Calculated properties

Task: estimate the r2SCAN result for HfRh6Zn5 in Cmmm.
Answer: C44 105 GPa, C55 99.9 GPa and C66 56.7 GPa

Task: estimate the r2SCAN result for BaCaAu3 in Cmcm.
Answer: modulus of rigidity 19.1 GPa, tensile modulus 51.0 GPa, Poisson's coefficient ν 0.34, ρ_calc 9.40 g/cm^3, bulk modulus under hydrostatic loading 49.0 GPa and Ranganathan–Ostoja-Starzewski anisotropy index 0.42

Q: What does r2SCAN give for cubic Ni3Sb2S2 in No. 199 (remark: metallic, and in good metals electrons carry most of the heat)?
A: The Pugh's ratio B/G is 3.11, the longitudinal sound velocity vL is 4.17 km/s, the shear sound velocity is 1.98 km/s, the average elastic wave velocity vm is 2.22 km/s, the Debye temperature TD is 257 K and the minimum lattice thermal conductivity is 0.68 W/m·K.

Task: estimate the r2SCAN with HSE06 band edges result for the Ta_Ga defect in monoclinic Ga2O3 (site 4i at 0.34 0 0.19) (remark: further charges may be stable).
Answer: zero-phonon line for hole capture in charge state +1 3.27 eV, lattice relaxation energy for hole capture by the +1 charge state 0.96 eV, mean phonon energy of the q → q + 1 hole-capture transition with q = +1 75 meV, lower bound to the Huang-Rhys S factor for hole capture at a centre in charge state +1 12.8, classical barrier ΔEb for non-radiative hole capture in the +1 charge state 1.39 eV and PL peak position for radiative hole capture by the +1 charge state 2.31 eV

Task: estimate the an estimate of Ce³⁺'s light (PBEsol ΔSCF and a learned potential's force constants) result for rhombohedral LiSr2O2Cl in No. 166.
Answer: Ce(III) luminescence Stokes shift (est.) 1.04 eV and estimated bandwidth of each component of the Ce³⁺ emission doublet at 300 K 414 meV

Task: estimate the LDA result for rock-salt InP (-0.75% uniaxial strain along [111]).
Answer: lowest optical phonon frequency at Γ (imaginary shown as negative) 178.3 1/cm

Task: estimate the r2SCAN result for tetragonal MnPt12Al3 in No. 123.
Answer: cell volume per atom 14.8 A^3/atom

Q: What does r2SCAN give for orthorhombic LaRh2Ga5 in No. 71?
A: The EFG Vzz (La) is 11.9 ×10²¹ V/m², the ηQ(La) is 0.04, the magnitude of CQ(La) is 59.1 MHz, the position of the highest-frequency peak in the lanthanum NQR spectrum is 12.7 MHz, the EFG Vzz (Rh) is -2.41 ×10²¹ V/m² and the ηQ(Rh) is 0.87.